First-principles data

| Crystal | Symmetry | Case | experiment | Method | Remark | Result |
|---|---|---|---|---|---|---|
| Ta3AlN | Cmcm, orthorhombic | - | - | r²SCAN | - | 11 component of the elastic stiffness tensor in Voigt notation 345 GPa; 12 component of the elastic stiffness tensor in Voigt notation 209 GPa; 13 component of the elastic stiffness tensor in Voigt notation 190 GPa; 22 component of the elastic stiffness tensor in Voigt notation 321 GPa; 23 component of the elastic stiffness tensor in Voigt notation 124 GPa; 33 component of the elastic stiffness tensor in Voigt notation 405 GPa |
| Co2Ni2Pt7 | P-1, triclinic | - | - | r²SCAN | - | μ_0M 0.65 T; electron spin polarisation at ε_F -49 % |
| Y2Ag2TeSe3 | Cm | - | - | r2SCAN+rVV10 | - | ΔE_hull 65 meV/atom; cohesive energy of the solid 4.54 eV/atom; calculated density 6.20 g cm⁻³; energy of formation including the spin-orbit interaction -1.331 eV/atom |
| Ba2MgNb4O9 | P4/mmm, tetragonal | - | - | r²SCAN | - | net magnetic moment μ 0.00 μ_B/atom |
| PdNi2Al | P4/mmm, tetragonal | - | - | r²SCAN | - | DOS within ~0.2 eV of E_F 0.627 states/eV per atom; mean Fermi velocity ⟨v_F⟩ 3.216 10⁵ m/s; spin polarisation of the electronic states near the Fermi level -64.96 %; G_VRH 87.61 GPa; polycrystalline Young's modulus (Hill) 228.3 GPa; elastic stiffness coefficient c11 258.6 GPa |
| ordered HgW0.5Mo0.5N2 | P-6m2, hexagonal | - | - | PBEsol+DMFT | - | long-time d-shell moment in the paramagnet (maximum over sites) 0.101 μ_B; largest instantaneous d-shell moment m_inst 1.672 μ_B; mass enhancement factor 1.030 |
| ordered Mg0.4Zn0.6S0.8Te0.2 | R3m, rhombohedral | (0001) plane strained biaxially by -0.75% | - | HSE | - | V/N 22.6 A^3/atom |
| BaAl2O4 | P6_322, hexagonal | (0001) plane strained biaxially by -1.2% | unstrained BaAl2O4 (P6322): volume = 14.82 Å³/atom (diffraction) | MACE-MPA-0 (machine-learned potential) | - | V/N 15.2 A^3/atom |
| Ti2ZnC | R-3m | - | - | r²SCAN | - | shortest Ti–C bond length 2.10 angstrom; shortest Ti–Zn bond length 2.83 angstrom |
| LuBiO3 | Pnma, orthorhombic | mobile electrons | - | r2SCAN + SOC | - | absolute Seebeck coefficient S(T = 600 K) at doping level N = 1e+18 cm⁻³ -734 uV/K; absolute Seebeck coefficient S(T = 600 K) at doping level N = 1e+19 cm⁻³ -536 uV/K; absolute Seebeck coefficient S(T = 600 K) at doping level N = 1e+20 cm⁻³ -340 uV/K; absolute Seebeck coefficient S(T = 600 K) at doping level N = 1e+21 cm⁻³ -155 uV/K |
| a-S0.62Ge0.38 | - | - | - | r2SCAN with HSE06's shift | a learned potential made the glass; this method failed a lab check: Tauc gap, between like materials | calculated band gap energy by the Tauc method 2.156 eV |
| SrPdPt | Imma, orthorhombic | - | - | r²SCAN | - | density of states at the Fermi level with spin-orbit coupling 0.55 per eV per atom |